{"formula": "C4H9Cl3Sn", "sg": "P21/m", "xc": "r²SCAN+rVV10", "calculated least direct gap with spin-orbit coupling [eV]": 3.74}
{"formula": "US2O9", "sg": "P-1", "xc": "r2SCAN", "calculated least direct gap with spin-orbit coupling [eV]": 2.31}
{"formula": "KCuThSe3", "sg": "Cmcm", "xc": "r²SCAN+rVV10", "calculated least direct gap with spin-orbit coupling [eV]": 1.92}
{"formula": "BiF4", "sg": "I4/mmm", "xc": "r²SCAN+rVV10", "calculated least direct gap with spin-orbit coupling [eV]": 1.88}
{"formula": "AgI", "sg": "P63mc", "xc": "r²SCAN+rVV10", "calculated least direct gap with spin-orbit coupling [eV]": 1.60, "measured": "AgI (wurtzite, P63mc): band gap 2.8 eV (300 K)"}
{"formula": "ThAgCsS3", "sg": "Cmcm", "xc": "r²SCAN+rVV10", "calculated least direct gap with spin-orbit coupling [eV]": 2.81}
{"formula": "PtPbCl6", "sg": "R-3m", "xc": "r²SCAN+rVV10", "calculated least direct gap with spin-orbit coupling [eV]": 1.74}
{"formula": "KRaLaWO6", "sg": "F-43m", "xc": "r2SCAN", "calculated least direct gap with spin-orbit coupling [eV]": 3.00}
{"formula": "InAuLa2Te5", "sg": "Cmc21", "xc": "r²SCAN+rVV10", "calculated least direct gap with spin-orbit coupling [eV]": 0.42}
{"formula": "Pt4TiZr2Sb4", "sg": "I-42m", "xc": "r2SCAN", "calculated least direct gap with spin-orbit coupling [eV]": 1.19}
{"formula": "WS2", "sg": "P-6m2", "xc": "r²SCAN+rVV10", "calculated least direct gap with spin-orbit coupling [eV]": 1.69, "measured": "WS2 (P63/mmc): smallest direct gap 1.97 eV (spectroscopic ellipsometry)"}
{"formula": "IBr4", "sg": "P1", "xc": "r²SCAN+rVV10", "calculated least direct gap with spin-orbit coupling [eV]": 1.73}
{"formula": "Tl2PtC4N4", "sg": "P21/c", "xc": "r2SCAN", "calculated least direct gap with spin-orbit coupling [eV]": 2.66}
{"formula": "Bi2LaCs3S6", "sg": "C2/m", "xc": "r²SCAN+rVV10", "calculated least direct gap with spin-orbit coupling [eV]": 1.92}
{"formula": "UAc2Sr3P6", "sg": "C2/m", "xc": "r²SCAN+rVV10", "calculated least direct gap with spin-orbit coupling [eV]": 0.65}
{"formula": "TlNaBr2", "sg": "R-3m", "xc": "r²SCAN+rVV10", "calculated least direct gap with spin-orbit coupling [eV]": 3.24}